{"formula": "Ru5Rh7", "sg": "Cmmm", "xc": "DFT (r2SCAN)", "bare intraband plasma frequency ħω_p [eV]": 6.66, "unscreened plasma energy (minimum over polarisation directions) [eV]": 6.11, "first (lowest) plasmon energy [eV]": 9.56, "plasmonic figure of merit −ε′/ε″ at 633 nm": 0.91, "α_s (opaque sample) [%]": 18, "fraction of daylight transmitted by a 10-nm-thick film [%]": 8}
{"formula": "orthorhombic SrIrO3", "sg": "Cmcm", "xc": "DFT (r2SCAN)", "magnetization M [μB per atom]": 0.00}
{"formula": "La2NTe", "sg": "Cccm", "xc": "r²SCAN+rVV10", "electron population outside the atomic regions per formula unit": 0.11}
{"formula": "rhombohedral Nb6Mo6Pb2SiGe", "sg": "R3", "xc": "vdW-DF3-opt1", "remark": "doubtful: it includes the strain energy of another functional's geometry", "E_f [eV atom⁻¹]": -0.06}
{"formula": "monoclinic RbCdPO4", "sg": "P2_1/m", "xc": "DFT (r2SCAN)", "vibrational free energy F_vib at T = 50 K [meV/atom]": 71, "vibrational free energy F_vib at T = 100 K [meV/atom]": 68, "vibrational free energy F_vib at T = 200 K [meV/atom]": 54, "vibrational free energy F_vib at T = 298 K [meV/atom]": 32, "vibrational free energy F_vib at T = 600 K [meV/atom]": -70, "vibrational free energy F_vib at T = 1000 K [meV/atom]": -259}
{"formula": "orthorhombic Ta3FePd", "sg": "Cmme", "xc": "hybrid DFT (HSE06)", "magnetization M [μB per atom]": 0.40}
{"formula": "marcasite-type RuAs2", "sg": "Pnnm", "xc": "DFT (r2SCAN)", "pressure coefficient of the highest-frequency mode [cm-1/GPa]": 2.5, "mode Grüneisen parameter of the highest-frequency phonon": 1.34, "minimum mode Grüneisen parameter for frequencies at or above 50 cm-1": 0.46, "B_0 [GPa]": 161}
{"formula": "rhombohedral CoNi2PdAl4", "sg": "R-3m", "xc": "DFT (r2SCAN)", "Ni–Al nearest-neighbor distance [Å]": 2.44, "Co–Al nearest-neighbor distance [Å]": 2.45, "Pd–Al nearest-neighbor distance [Å]": 2.55}
{"formula": "hexagonal Zr3N", "sg": "P6_322", "xc": "DFT (r2SCAN)", "density ρ [g/cm³]": 6.52, "energy relative to the most stable decomposition products [meV/atom]": -3, "cohesion energy [eV atom⁻¹]": 6.50, "density of states at the Fermi level [per eV per atom]": 0.39}
{"formula": "orthorhombic NaAs3O4I2", "sg": "Amm2", "xc": "M06", "calculated E_g (direct) [eV]": 2.433}
{"formula": "Cs2Al2O3F2", "sg": "C2/m", "xc": "r²SCAN shifted to the HSE06 gap", "index of refraction along b at a wavelength of 589 nm": 1.57, "589 nm refractive index along an indicatrix axis inclined at 19° to a": 1.57, "RI at 589 nm (18° from the c axis)": 1.58}
{"formula": "trigonal Mg3PtAg2", "sg": "P-3m1", "xc": "DFT (r2SCAN)", "Fermi-level density of states [per eV per atom]": 0.30}
{"formula": "delafossite CuGaO2", "xc": "r²SCAN shifted to the HSE06 gap", "refractive index at 589 nm (E ⊥ c)": 2.29, "c-axis refractive index at 589 nm": 2.02}
{"formula": "Cs4CuAuAs2", "sg": "C2/m", "xc": "r²SCAN+rVV10 shifted to the HSE06 gap", "calculated E_onset − E_g [eV]": 0.21, "energy at which direct absorption first reaches 10 per micrometre [eV]": 2.26, "direct optical absorption coefficient α at λ = 589 nm [per μm]": 8.8, "theoretical maximum power conversion efficiency of a 0.5 μm thick solar cell from direct absorption [%]": 24.3}
{"formula": "MnAu5Zn6", "sg": "Immm", "xc": "DFT (r2SCAN)", "magnetization M [μB per atom]": 0.35}
{"formula": "tetragonal UMn2Ge2", "sg": "I4/mmm", "experiment": "saturation moment per atom = 1.23 μB (single crystal, pulsed-field magnetisation along the easy c axis)", "xc": "DFT (r2SCAN)", "magnetization M [μB per atom]": 0.00}